Simulation summary

| crystal | space group | case | method | remark | result | measured |
|---|---|---|---|---|---|---|
| Ca2Ir2P | C2/c | - | r2SCAN | - | enthalpy of formation -0.9 eV/atom | - |
| Al3P2As | P3m1 | at 2 GPa | PBEsol | - | computed direct gap Eg,dir 2.393 eV | - |
| monoclinic U₂(C₂O₄)F₆·2H₂O | C2/c, no. 15 | - | r2SCAN+U | - | Pugh's ratio B/G 1.83; vl 4.19 km/s; transverse wave speed cT 2.36 km/s; average sound velocity 2.62 km/s; ΘD 348 K; κL,min 0.99 W/mK | - |
| tetragonal intermetallic CaLaMgZn | P4mm, no. 99 | - | r2SCAN | - | average volume per atom 28 Å³ per atom | - |
| 10H-ZnS | - | hydrogen interstitial | r2SCAN with HSE06 band edges | - | zero-phonon line for hole capture in charge state -1 1.73 eV; relaxation energy for hole capture in charge state -1 0.79 eV; average vibrational quantum for hole capture by a center of charge -1 28 meV; lower bound to the Huang-Rhys S factor for hole capture at a centre in charge state -1 27.9; classical barrier height Eb for nonradiative h⁺ capture at q = -1 0.28 eV; free-to-bound emission peak (radiative hole capture, initial q = -1) 0.94 eV | - |
| rhombohedral NdH₂I | R3̄m, no. 166 | - | r2SCAN+rVV10 | 4f levels left out | computed minimum direct energy gap 2.25 eV; computed band gap with SOC 1.96 eV; computed smallest direct gap including spin–orbit coupling (SOC) 2.19 eV | - |
| R-3m Bi(0001) on R-3 MnTiO3(0001) | - | - | r2SCAN+rVV10 | this method failed a lab check: work of separation | work of separation W_sep 0.52 J m⁻² | - |
| Sc2Rh5B4 | Fmmm | - | r2SCAN | - | first-neighbor distance r(Rh–B) 2.07 Å; first-neighbor distance r(Sc–B) 2.88 Å | - |
| tetragonal intermetallic TiAu₄ | I4/m, no. 87 | - | r2SCAN | - | average volume per atom 17 Å³ per atom | - |
| CeRu2Si2 | I4/mmm | - | BLYP | - | C33 147 GPa; C44 60.7 GPa; C66 98.9 GPa | C33 121.5 GPa (tetragonal ThCr2Si2-type, 300 K, elastic constants reported in earlier work) |
| hexagonal intermetallic SrMg₃Pt₂ | P6/mmm, no. 191 | - | r2SCAN | - | magnetic moment per atom 0.0 μB/atom | - |
| trigonal barium strontium niobium oxide (Ba₃SrNb₂O₉) | P3̄m1, no. 164 | under biaxial strain of -4.5% in the (101̄0) plane, other dimensions fixed | HSE06 | - | lowest optical phonon frequency at Γ (imaginary shown as negative) -140.9 cm⁻¹ | - |